First-principles data

- 1T-silicon ditelluride: HSE06+D3(BJ) lowest q = 0 optical phonon frequency ν_opt (minus sign if imaginary) 89.77 cm⁻¹
- orthorhombic CsSc2W6Si6N18 [No. 38]: r2SCAN mass density 7.01 g/cc, atomization energy per atom 6.31 eV atom⁻¹, electronic density of states at the Fermi level N(E_F) 0.15 per eV per atom
- NaInHfCl6 [P-31c]: r2SCAN+rVV10 In quadrupolar coupling magnitude 2.07 MHz, highest NQR transition frequency for In 0.345 MHz, principal EFG component V_zz at the Hf site -1.02 ×10²¹ V/m², EFG asymmetry parameter η at the Hf site 0.00, Hf quadrupolar coupling magnitude 82.8 MHz, highest NQR transition frequency for Hf 17.7 MHz
- monoclinic Sr3Al2Si4 [No. 12]: r2SCAN real dielectric function ε_1(633 nm) 15, imaginary part of the dielectric function at 633 nm 17
- α-cerium dicarbide: revPBE mean atomic volume 15.3 Å3/atom [measured: volume 16.21 Å³/atom (diffraction)]
- Al4CO4 [Cmc21]: r2SCAN implicit (volume expansion) part of the temperature derivative of the energy gap at 300 K 0.00 meV/K, lattice expansion contribution to the zero-point renormalization of the band gap -27 meV, thermal expansion contribution to the band gap renormalization at 300 K (including zero-point expansion) -24 meV
- rhombohedral rubidium metaborate [No. 167]: HSE06 calculated smallest direct band-gap energy E_g,dir 5.72 eV, calculated E_g^SOC 5.72 eV
- Ni0.5Pd0.5Si [No. 62], randomly substituted solid solution: r2SCAN mean atomic volume 13.4 Å3/atom
- monoclinic C10H12I8N2Te [No. 15]: r2SCAN+rVV10 density of states effective mass for electrons 3.5 m_0, effective DOS N_c (T = 300 K) 1.6e+20 cm⁻³, energy separation between the two lowest conduction bands 0.00 eV, hole effective mass m_h* 1.2 m_0, density-of-states mass m_d* for holes 3.0 m_0, effective density of states for holes at T = 300 K 1.3e+20 cm⁻³
- tetragonal IrAl5 [No. 140]: HSE06 calculated band gap E_g 0.00 eV
- Cr4GaB4 [Immm], (001) surface: RPBE DFT (RPBE) adsorption energy for H* -0.13 eV, DFT (RPBE) adsorption energy for S* -1.48 eV, RPBE adsorption energy difference E_ads(H) − E_ads(S) 1.35 eV
- orthorhombic Na2ZnGaF8 [No. 65]: r2SCAN hull distance 50 meV/atom, atomization energy per atom 3.73 eV atom⁻¹, mass density 3.69 g/cc
- rhombohedral Tl2MnSnF6 [No. 148]: r2SCAN+U average Bader charge of Tl 0.86 e, average Bader charge of Mn 1.65 e, average Bader charge of Sn 1.65 e, average Bader charge of F -0.84 e
- double perovskite Ba2ErRuO6: r2SCAN √⟨u²⟩ per Cartesian component for Ba at 298 K 0.081 Å, √⟨u²⟩ per Cartesian component for Er at 298 K 0.057 Å, √⟨u²⟩ per Cartesian component for Ru at 298 K 0.050 Å, √⟨u²⟩ per Cartesian component for O at 298 K 0.089 Å
- Hf4SiC2 [Cmcm]: phonons alone in r2SCAN, at 300 K electronic mean free path ℓ at T = 300 K calculated with r²SCAN 5.9 nm
- monoclinic Ag2SiS3 [No. 14]: r2SCAN dominant Raman mode frequency 405 cm⁻¹, area % of the strongest Raman peak 36, scattering efficiency per unit path length and solid angle of the strongest Raman peak 970 ×10⁻⁹ per cm per sr, Raman efficiency summed over all modes 2700 ×10⁻⁹ per cm per sr, mean ε_∞ 5.81
- hexagonal Hf3Co2NiGa3 [No. 189]: r2SCAN mean atomic volume 15.1 Å3/atom
- monoclinic LaRh3P2 [No. 12]: r2SCAN mean atomic volume 16.2 Å3/atom
- orthorhombic MgRuIn2(010) [No. 63], thickness t = 10.5 Å: r2SCAN+rVV10 D(E) averaged from about 0.2 eV below to about 0.2 eV above E_F 0.356 states/eV per atom
- GeSi5 [R32], (10-11) surface, 11.1 Å film, hydrogen-capped: optB86b-vdW calculated band gap E_g 1.21 eV
- monoclinic Cu2Al2Te3S(001) [No. 5], Te termination above Al, from the bulk band edges: HSE06 VBM depth below vacuum 5.63 eV
- rhombohedral barium manganate(V) [No. 166], neutral point defect V_{O}, O-rich growth conditions, 6c site at fractional coordinates (0, 0, 0.33): r2SCAN+U variation of the total magnetic moment 2 μB
- monoclinic FeNb4S8 [No. 12]: r2SCAN+rVV10 principal EFG component V_zz at the Fe site 11.6 ×10²¹ V/m², EFG asymmetry parameter η at the Fe site 0.17
- monoclinic K2NiPbO4 [No. 10], spin-unpolarized: r2SCAN+rVV10 relative energy E_rel (FM-initialized state taken as zero) 1500 meV per Ni atom